Computed values

OFR2 predicts that cubic Co (Im-3m, cubic) has a net magnetic moment μ of 1.81 μ_B/atom. When it is measured, the saturation moment per atom is 1.41 μB (bcc).
DFT-PBEsol gives cubic MnAu2Ga (Fm-3m, cubic) a net magnetic moment μ of 0.98 μ_B/atom.
r2SCAN+rVV10 predicts that trigonal InSb2Se3 (P-3m1, trigonal) has a net magnetic moment μ of 0.00 μ_B/atom.
DFT-r2SCAN predicts that orthorhombic VRu2Ir (Ama2, orthorhombic) has a net magnetic moment μ of 0.09 μ_B/atom.
PBEsol+SOC predicts that Fe2CoGe (F-43m) has a net magnetic moment μ of 1.25 μ_B/atom. Measurements on it find a saturation moment per atom of 1.25 μB (polycrystal, 5 K, SQUID magnetometry at 5 T).
DFT-HSE06 predicts that BaLa23V7BO48 (Pm) (remark: the magnetic order is undecided) has a net magnetic moment μ of 0.16 μ_B/atom.
DFT-r2SCAN gives tetragonal Fe6Al2C (P4/mmm, tetragonal) a net magnetic moment μ of 0.62 μ_B/atom.
r2SCAN+rVV10 predicts that trigonal TlEu2S3 (P-3m1, trigonal) has a net magnetic moment μ of 0.00 μ_B/atom.
r2SCAN+U predicts that monoclinic BaMgVF6 (P2_1, monoclinic) has a net magnetic moment μ of 0.00 μ_B/atom.
DFT-PBEsol predicts that orthorhombic Co9Cu5 (Amm2, orthorhombic) ((001) biaxial strain, ε∥ = +3.6%, ε⊥ = 0) has a net magnetic moment μ of 1.05 μ_B/atom.
MS-PBEl gives hexagonal VFeSb (P6_3/mmc, hexagonal) (remark: doubtful) a net magnetic moment μ of 0.49 μ_B/atom.
DFT-r2SCAN gives CaEu2TeO6 (R-3) a net magnetic moment μ of 1.40 μ_B/atom.
r2SCAN+U+rVV10 gives triclinic RbAg2MnBr6 (P1, triclinic) a net magnetic moment μ of 0.48 μ_B/atom.
r2SCAN+U predicts that tetragonal PtCrSbO6 (P4_2nm, tetragonal) has a net magnetic moment μ of 0.00 μ_B/atom.
r2SCAN+rVV10 gives monoclinic Fe2TaTe3 (P2_1/m, monoclinic) a net magnetic moment μ of 0.79 μ_B/atom.
r2SCANh gives YTiTaO6 (P-3) a net magnetic moment μ of 0.00 μ_B/atom.
DFT-r2SCAN gives tetragonal MgCo4Zn8 (I4/mmm, tetragonal) a net magnetic moment μ of 0.43 μ_B/atom.
r2SCAN+U gives monoclinic Cu2PdF8 (P2_1/c, monoclinic) a net magnetic moment μ of 0.00 μ_B/atom.
DFT-r2SCAN predicts that Cs2OsO2F4 (I4/mmm) has a net magnetic moment μ of 0.00 μ_B/atom.
r2SCAN+rVV10 gives HfO2 (P42/nmc) a net magnetic moment μ of 0.00 μ_B/atom.
r2SCAN+U predicts that Ca3Fe4V6O24 (P-1) has a net magnetic moment μ of 0.00 μ_B/atom.
r2SCAN+U gives trigonal NaZnVF6 (P-31c, trigonal) a net magnetic moment μ of 0.22 μ_B/atom.
r2SCAN+U predicts that KTP-type KVO(PO4) has a net magnetic moment μ of 0.12 μ_B/atom.
DFT-r2SCAN predicts that orthorhombic Gd3Ni (Pnma, orthorhombic) has a net magnetic moment μ of 5.92 μ_B/atom.